DFT results

According to PBE, trigonal LuYO₃ [P3m1] (ε_biax = -3% in the (0001) plane, all other strains zero) has a mh* (harmonic average over directions) of 0.897 mₑ, a strain-induced change in total energy of 32.46 meV atom⁻¹ and an average in-plane stress (tensile positive) of -13.40 GPa.

According to r2SCAN, BaUO4 [R-3m] has a formation energy from the elements of -3.4 eV/atom. In experiments on BaUO4 (Pbcm), the formation enthalpy is -1988 kJ/mol.

At the r2SCAN level, hexagonal Be₂Mn [P6₃/mmc] (nonmagnetic calculation) shows a theoretical density of 4.91 g/cm^3, an E_coh of 3.71 eV/atom and a N(EF) of 0.638 per eV per atom. Measurements on Be2Mn (P63/mmc) find a density of 4.494 g/cm³ (X-ray density).

According to PW91, FeSi-type AlPt has a V/N of 15 A^3/atom.

At the r2SCAN level, NaCuFe2O4 [Pc] shows a maximum atomic magnetic moment μ_max of 3.49 μ_B, a μ0M of 0.00 T and a FM stabilisation energy against the most favourable competing order of -352 meV per magnetic atom.

According to PET-OMAD-S+D3(BJ) (machine-learned potential), zinc-blende GaAs [F-43m] (-1.5% biaxial strain in the (001) plane) has a V/N of 22 A^3/atom. In experiments on unstrained GaAs (F-43m), the volume is 22.59 Å³/atom (diffraction).

At the PBE level, Ba2AuBi [Fm-3m] shows a theoretical density of 7.67 g/cm^3 and an E_coh of 3.23 eV/atom.

At the r2SCAN level, triclinic RbSbCO₃F₂ [P1] shows a V/N of 18 A^3/atom.

According to RPBE, SnSiSe4 [C2] has a mh* (harmonic average over directions) of 1.032 mₑ.

At the r2SCAN+D4 level, HfSb2Se5 [P-3m1] shows a V/N of 27 A^3/atom.

At the r2SCAN+rVV10 level, monoclinic VKCl₆ [C2/c] shows a formation energy from the elements of -1.5 eV/atom.

At the r2SCAN level, KBa4Cd2Al3Bi [P-6m2] shows a theoretical density of 4.92 g/cm^3, a ΔE vs. competing phases of 51 meV atom⁻¹, an E_coh of 2.65 eV/atom and a N(EF) of 0.18 per eV per atom.

According to PBEsol, a sheet of CaH₂O₂ (biaxially strained in plane by +1.5%) has a calculated bandgap energy of 4.3 eV.

According to r2SCAN, U4ZrC3 [R-3m] has a total magnetic moment per atom of 0.0 μB per atom.

At the MACE-MPA-0 (machine-learned potential) level, tetragonal Pd₂BaPAs [P4/mmm] (+2% (001) biaxial strain) shows a V/N of 22 A^3/atom.

According to r2SCAN, hexagonal Fe₆Si₂P [P-62m] has a maximum atomic magnetic moment μ_max of 2.46 μ_B, a μ0M of 1.38 T and a spin polarization ratio at the Fermi energy (absolute value) of 63 %.

According to PBEsol, trigonal Al₃Pt₂ [P-3m1] (+0.5% uniaxial deformation along [0001]) has a V/N of 16 A^3/atom.

At the HSEsol level, monoclinic HfBrCl [P2₁/m] shows a total magnetic moment per atom of 0.0 μB per atom.

At the PBE level, cubic Ga₂LiGe [Fm-3m] (remark: doubtful) shows a ⟨vF⟩ of 6.882 10⁵ m/s.

According to r2SCAN, orthorhombic BeMoB [Pmmm] has a formation energy from the elements of -0.4 eV/atom.

At the SevenNet-0 (machine-learned potential) level, monoclinic Sc₂GeSiO₇ [Cm] shows a lowest ω_opt(Γ) (< 0 if imaginary) of 91.30 1/cm.

At the LDA level, monoclinic B₂NP [Cm] shows a lowest ω_opt(Γ) (< 0 if imaginary) of 274.6 1/cm.

At the PBEsol, for the best-conducting or the mean polarisation level, trigonal PdNiSb₂ [P-3m1] (wavelength: 300, thickness: 10) shows a lowest plasmon energy (best-conducting or mean polarization) of 16.60 eV.

At the PBE+D3 level, tetragonal RbN₂ [I4/mmm] (at the lattice parameters of RbO₂) shows an elastic constant C44 of 3.56 GPa.

According to r2SCAN+rVV10, tetragonal HfBa₂S₄ [I4/mmm] has a V/N of 27 A^3/atom.

At the HSE06 level, LaThN2Br [P2/m] shows a calculated bandgap energy of 2.5 eV.

At the SevenNet-0 (machine-learned potential) level, zinc-blende aluminium arsenide [F-43m] (+3% uniaxial deformation along [001]) shows a strain-induced change in total energy of 4.344 meV atom⁻¹ and a uniaxial normal stress (compression negative) of 1.980 GPa.

At the r2SCAN level, SrFeO2F [P4/mmm] shows a theoretical density of 5.26 g/cm^3 and an E_coh of 5.23 eV/atom.

At the PBEsol level, rhombohedral InSbNi₂O₆ [R3] (-2% (0001) biaxial strain) shows a largest atomic spin magnetic moment of 1.369 μ_B, a strain-induced change in total energy of 7.799 meV atom⁻¹ and an average in-plane stress (tensile positive) of -5.751 GPa. Experiment gives unstrained InSbNi2O6 (trigonal corundum-related Ni3TeO6 type, R3) an ordered moment of 1.89 μB (for Ni, 1.7 K, neutron powder diffraction).

At the PET-OMat-S (machine-learned potential) level, cubic strontium dichloride (under an applied pressure of 1.5 GPa) shows a V/N of 28 A^3/atom. Experiment gives SrCl2 (Fm-3m) at ambient pressure a volume of 28.23 Å³/atom (diffraction).

According to PBE, cubic Mo₃UC₄ [Pm-3n] has a theoretical density of 9.49 g/cm^3, a ΔE vs. competing phases of 643 meV atom⁻¹, an E_coh of 6.66 eV/atom and a N(EF) of 0.66 per eV per atom.

According to r2SCAN+rVV10, RbLiAu2S2 [Cmme] has a theoretical density of 6.62 g/cm^3, a ΔE vs. competing phases of 75 meV atom⁻¹ and an E_coh of 3.46 eV/atom.